- monoclinic MgAu<sub>3</sub>In<sub>5</sub> [C2/c]: DFT-r2SCAN states at the Fermi level 0.33 per eV per atom
- IrO<sub>2</sub>(110)/ZrNCl monolayer: r2SCAN+rVV10 with HSE06 band edges (remark: this method failed a lab check: a barrier's change between two contacts, against spectra) electron barrier 1.25 eV, hole barrier 1.63 eV
- orthorhombic C<sub>6</sub>H<sub>10</sub>N<sub>2</sub>O<sub>4</sub> [Ibam], at a pressure of 1.5 GPa: rVV10 (remark: without LO-TO splitting) highest zone-center phonon 3130 cm⁻¹
- monoclinic B<sub>2</sub>O<sub>2</sub>S [P2<sub>1</sub>/c]: r2SCAN+rVV10 formation energy -1.81 eV per atom
- monoclinic Li<sub>2</sub>Ba<sub>2</sub>ThSe<sub>5</sub> [C2/m]: DFT-HSE06 calculated least direct gap 2.47 eV, calculated band gap with spin-orbit coupling 2.08 eV, calculated least direct gap with spin-orbit coupling 2.43 eV
- CdCN2 [R-3m]: PET-OMat-S (machine-learned potential) volume 13.7 Å³ per atom; vs experiment: volume = 13.10 Å³/atom (diffraction)
- hexagonal Ca<sub>5</sub>P<sub>3</sub> [P6<sub>3</sub>/mcm]: DFT-r2SCAN volume 24.7 Å³ per atom
- orthorhombic Zr<sub>2</sub>Ga<sub>2</sub>Al [Fdd2]: DFT-r2SCAN states at the Fermi level 0.52 per eV per atom
- orthorhombic BaSi<sub>6</sub> [Cmcm]: DFT-r2SCAN shear modulus 45.9 GPa, Young's modulus 115 GPa, Poisson ratio 0.26, density 3.62 g/cm³, hydrostatic bulk modulus 78.3 GPa, universal anisotropy index 0.89
- β-manganese dioxide: HSE06, on the structure from r2SCAN+U, of the electrons alone, at long wavelengths refractive index in HSE06 2.916, birefringence in HSE06 0.204; vs experiment: refractive index = 2.4 (pyrolusite, at 589 nm)
- orthorhombic La<sub>2</sub>Au<sub>3</sub>Ga [Pmm2]: DFT-r2SCAN states at Fermi level with spin-orbit coupling 0.58 per eV per atom
- rhombohedral Sn<sub>2</sub>Te<sub>3</sub> [R-3m], +3% (0001) biaxial strain, out-of-plane dimension fixed: DFT (LDA) density of states within about 0.2 eV of the Fermi level 0.402 states/eV per atom, energy relative to the unstrained cell 14.53 meV/atom, mean in-plane stress, positive in tension 2.279 GPa
- rhombohedral In<sub>2</sub>Ga<sub>5</sub>Sb<sub>7</sub> [R3m]: MACE-MPA-0+D3(BJ) (machine-learned potential) volume 30.4 Å³ per atom
- rhombohedral RhGeTe<sub>3</sub> [R-3], at a temperature of 600 K: r2SCAN+rVV10 frequency below which heat is carried (50%) 32 cm-1, frequency below which heat is carried (90%) 69 cm-1
- Mo(S<sub>0.1145</sub>Se<sub>0.8855</sub>)<sub>2</sub> [R3m], statistically disordered mixed crystal: r2SCAN+rVV10 volume 20.4 Å³ per atom
- YRuSi2 [P21/m]: DFT-r2SCAN electrons per atom (filled shells, Y 4d) 2.1, band centre from the Fermi level (filled shells, Y 4d) -2.62 eV, electrons per atom (filled shells, Ru 4d) 7.6, band centre from the Fermi level (filled shells, Ru 4d) -2.94 eV, electrons per atom (filled shells, Si 3p) 2.8, band centre from the Fermi level (filled shells, Si 3p) -3.82 eV